First-principles data

crystal, symmetry, system, theory, average volume per atom [A^3/atom], expt.
ReC2, No. 194, -, PET-OMAD-S (machine-learned potential), 9.2, -
RbBiMo2O8, C2/c, -, r2SCAN+rVV10, 16.8, -
diamond-cubic Ge, Fd-3m, -, PBE+D3, 23.9, "volume 22.63 Å³/atom (298 K, diffraction)"
cubic ZnTe, -, ε_biax = -2.4% in the (001) plane, revPBE+D3(BJ), 27.2, unstrained ZnTe (F-43m): volume 28.22 Å³/atom (diffraction)
TiAl, No. 187, -, PBEsol, 16.2, -
A15 V3Sb, -, -, PBEsol, 14.5, volume 15.07 Å³/atom (diffraction)
Si3HfCN3, No. 99, -, SevenNet-0 (machine-learned potential), 9.5, -
YbAl2S4, Cccm, -, r2SCAN, 21.6, -